* Ba₃CrSn₂O₉ (space group C2/m, no. 12): r2SCAN+U largest spin moment within a sphere 1.74 μB
* C₁₅H₉BrMnN₃O₃ (space group P-1, no. 2): r2SCAN+rVV10 shifted to the HSE06 gap onset of direct absorption at 1 per μm 3.06 eV, calculated onset above band gap 0.09 eV, onset of direct absorption at 10 per μm 3.23 eV, direct absorption at 589 nm 0.00 per μm, efficiency of an ideal solar cell 0.5 μm thick by direct absorption 3.8 %
* ScO (space group Fm-3m): r2SCAN shear modulus 109 GPa, Young's modulus 276 GPa, Poisson ratio 0.26, density 4.61 g/cm³, hydrostatic bulk modulus 193 GPa, universal anisotropy index 0.67
* C₄H₁₀N₂O₁₀Zn (space group C2/c, no. 15): r2SCAN+rVV10 (remark: without LO-TO splitting) top optical phonon 3371 cm⁻¹
* Mn2GaCr3S8 (space group R-3m), at 300 K: r2SCAN frequency below which heat is carried in 100 nm grains (50%) 72 cm-1, frequency below which heat is carried in 100 nm grains (90%) 200 cm-1
* magnesium oxide (space group Ibam, no. 72): r2SCAN bulk over shear modulus 1.93, longitudinal sound speed 8.56 km/s, transverse sound speed 4.73 km/s, mean sound speed 5.27 km/s, Debye temperature 700 K, minimum lattice thermal conductivity 2.0 W/(m K) [lab value: MgO (Fm-3m): longitudinal speed of sound 9.32 km/s (293 K), Debye temperature 946 K (calorimetric, low-temperature limit); MgO (periclase, Fm-3m): transverse speed of sound 6.05 km/s (298 K, isotropic aggregate (VRH))]
* 2H-aluminum nitride: HSE06 calculated widest gap near the Fermi level 5.618 eV, calculated gap between filled and empty levels 5.618 eV [lab value: band gap 6.2 eV (2H, direct)]
* PbH4Se (space group Cmcm): r2SCAN with spin–orbit coupling valence spin splitting 0.00 meV, valence spin splitting coefficient α 0.00 eV Å, conduction spin splitting 0.00 meV, conduction spin splitting coefficient α 0.00 eV Å
* calcium borophosphate (space group P3₁21, no. 152): r2SCAN volume 10.6 Å³ per atom [lab value: volume 10.65 Å³/atom (diffraction)]
* PuIr₃B₂ (space group P6/mmm, no. 191), (0001) plane strained biaxially by +2.4%: LDA density of states within about 0.2 eV of the Fermi level 1.149 states/eV per atom, spin polarisation near the Fermi level 90.79 %, largest spin moment on one atom 4.744 μB, energy relative to the unstrained cell 20.94 meV/atom, mean in-plane stress, positive in tension 10.77 GPa
* silicon monoselenide (space group Cmc2₁, no. 36), at 600 kelvin: r2SCAN+rVV10 median speed (heat carriers along the best direction) 3.0 km/s, median lifetime (heat carriers along the best direction) 5.5 ps
* TlGa(SeO₄)₂ (space group C2/m, no. 12): r2SCAN elastic constant (C46) 3.1 GPa
* YAl2N3 (space group Cmc21), at 600 K: r2SCAN lattice thermal conductivity within one 100 nm grain (a) 4.7 W/(m K), lattice thermal conductivity within one 100 nm grain (b) 4.7 W/(m K), lattice thermal conductivity within one 100 nm grain (c) 6.9 W/(m K)
* Ta₆V₇ (space group R-3m, no. 166): r2SCAN electrons per atom (filled shells, Ta 5d) 4.0, band centre from the Fermi level (filled shells, Ta 5d) -1.70 eV, electrons per atom (filled shells, V 3d) 4.0, band centre from the Fermi level (filled shells, V 3d) -1.32 eV
* TaVIr₂Ge₂ (space group P-4m2, no. 115): r2SCAN density 12.35 g/cm³, energy above competing phases 13 meV/atom, cohesive energy 6.39 eV/atom
* Ce₂CuPuS₅ (space group Cmc2₁, no. 36): r2SCAN energy above hull 25 meV/atom, cohesive energy 5.30 eV/atom, density 6.26 g/cm³